First-principles data

Within r2SCAN+rVV10, BaZnOTe [P63mc, no. 186] (remark: without LO-TO splitting) is found to have a highest phonon wavenumber at q = 0 (without LO–TO splitting) of 578 cm⁻¹.
Within optB88-vdW, K3NaCl4 [Cmmm, no. 65] (remark: without LO-TO splitting) is found to have a highest phonon wavenumber at q = 0 (without LO–TO splitting) of 193 cm⁻¹.
When unstrained ZnGeP2 (I-42d) is measured, the highest zone-centre phonon is 399 cm⁻¹ (optical phonon spectroscopy). Within HSEsol+SOC, chalcopyrite ZGP [I-42d, no. 122] ((110) in-plane biaxial strain of -0.5%) (remark: without LO-TO splitting) is found to have a highest phonon wavenumber at q = 0 (without LO–TO splitting) of 414 cm⁻¹.
CaCu2 [Imma, no. 74] was studied in PET-OMat-S (machine-learned potential) (remark: without LO-TO splitting), where its highest phonon wavenumber at q = 0 (without LO–TO splitting) equals 206 cm⁻¹.